rhombohedral Y₂Co₁₇ by DFT (PBE) → volume 13 Å³ per atom
lithium tetrafluoroborate (LiBF₄) [I4̄, no. 82] by r2SCAN meta-GGA → density 1.77 g/cm³, cohesive energy 5.04 eV/atom [experiment: LiBF4 (orthorhombic): density = 1.967 g/cm³]
zincblende beryllium telluride, under uniaxial strain of -0.5% in the [111] direction by HSE06 hybrid DFT → calculated smallest direct gap 4.423 eV [experiment: unstrained BeTe (zinc blende, F-43m): smallest direct gap = 4.1 eV (300 K, optical reflection)]
ordered Mg₀.₅Hg₀.₅Se [R3m, no. 160] by PET-OMAD-S (machine-learned potential) → lowest optical phonon at the zone centre (negative if imaginary) 27.99 cm⁻¹
RbO3Cl [R3m] by DFT (PBEsol) → volume 17 Å³ per atom [experiment: volume = 17.51 Å³/atom (diffraction)]
PbB₂GeO₆ [R3̄, no. 148] by r2SCAN meta-GGA → hole mass (harmonic mean over directions) 1.671 m_e
LaBr2 [I4/mmm] by r2SCAN meta-GGA → phonon-limited resistivity at 300 K along the best direction in r2SCAN 31.82 μΩ cm, ratio of the highest to the lowest resistivity by direction in r2SCAN 48.55, phonon-limited resistivity at 77 K by Ziman's formula in r2SCAN 9.40 μΩ cm, rise of the phonon-limited resistivity with temperature at 300 K in r2SCAN 0.35 % per K, Drude lifetime of the electrons at 300 K in r2SCAN 15.5 fs, plasma energy in r2SCAN 2.59 eV
AcPtSb [F4̄3m, no. 216] by r2SCAN meta-GGA → volume 29 Å³ per atom
rocksalt barium telluride [Fm3̄m, no. 225], under uniaxial strain of +1.5% in the [001] direction by PBE+D3(BJ) → calculated band gap 1.5 eV
Ag₃In [Pmm2, no. 25] by DFT (PBEsol) → lowest optical phonon at the zone centre (negative if imaginary) 61.55 cm⁻¹
beta-lithium aluminum oxide by HSE06 hybrid DFT → calculated least direct gap 7.16 eV
VW [Imma] by r2SCAN meta-GGA → spin polarisation of the current, negative for the minority spin 0.0 %
rock-salt ZrC [Fm-3m] by r2SCAN meta-GGA → density of states within about 0.2 eV of the Fermi level 0.134 states/eV per atom, Drude plasma energy (mean over directions) 3.212 eV, resistivity times mean free path, ρλ (mean over directions) 32.54 10⁻¹⁶ Ω m²
B2C3N2 [P-6] by DFT (PBE) → energy of formation -0.5 eV per atom
rhombohedral LAO, +0.5% biaxial strain parallel to (0001) by DFT (PBEsol) → lowest optical phonon at the zone centre (negative if imaginary) 45.49 cm⁻¹, mean lattice thermal conductivity at 300 K 8.035 W/(m K), lattice thermal conductivity across the c axis at 300 K 7.291 W/(m K), lattice thermal conductivity along the c axis at 300 K 9.522 W/(m K), mean lattice thermal conductivity at 300 K with a single isotope of each element 8.041 W/(m K) [experiment: unstrained LaAlO3 (R-3c): thermal conductivity = 0.32 W/(cm K) (single crystal, substrate at superconducting YBCO bolometer operating temperature), thermal conductivity = 11.5 W/(m K) (295 K, dc heated bar), thermal conductivity = 9 W/(m K) (295 K)]
CdZn(CO₃)₂ [P3̄, no. 147] by r2SCAN meta-GGA → shear modulus 44.2 GPa, Young's modulus 118 GPa
B2 TiRu, at 4.5 gigapascals by DFT (PBEsol) → resistivity at 300 K 5 μΩ cm
CaZrHg₆ [Fm3̄m, no. 225] by DFT (PBEsol) → density 12.66 g/cm³, states at Fermi level 0.72 per eV per atom
(010)-oriented Na₂LiN₃O₆ surface [Imm2, no. 44], d_slab = 15.4 Å by HSE06@PBE → surface ionization energy 6.3 eV
MnBi2Se2Te2 [R-3m], sheet, 2 layers by PBE+D3(BJ) → cleavage energy 0.4 J/m²
Pb2PdI6 [P21/c] by r²SCAN+rVV10 → net moment 0.0 μB per atom
Rb₂PtI₄ [P4/mmm, no. 123] by HSE06 hybrid DFT → calculated band gap 2.3 eV
Ni₂Ta₆C₃S₆ [P3̄m1, no. 164], compare: mixture by PBE against the same mixture → energy in PBE above the mixture of its competing phases 0.0 meV per atom
MnTi₂GeO₆ [R3, no. 146] by PBEsol+DMFT at 600 K → magnetic ions' share of the states at the poorer edge of the gap by DMFT, taken as 0 if there is no gap or a wide band sets it 0.0 %, mean lasting moment of the Mn atoms by DMFT 4.8 μB